Computed values

MgInGaS4 in R3m; r²SCAN+rVV10; mass density: 3.61 g/cm3; energy above the convex hull of competing phases: 37 meV per atom; cohesive energy: 3.86 eV/atom
NaNi3O6 in C2/m; r²SCAN+U; formation enthalpy: -1.04 eV/atom
tetragonal Bi2Pd; r2SCAN meta-GGA; atomic volume: 25.2 Å^3/atom [observed: volume = 24.46 Å³/atom (diffraction)]
B1 CsF; DFT-LDA; Poisson's ratio (Hill): 0.340; speed of sound (longitudinal, polycrystalline): 3.147 km/s; polycrystalline transverse sound velocity: 1.550 km/s; Debye temperature from elastic constants: 178.2 K [observed: Poisson's ratio = 0.323 (NaCl structure, polycrystal, 298 K, Voigt-Reuss-Hill average of single-crystal constants, from single-crystal elastic constants), Debye temperature = 245 K]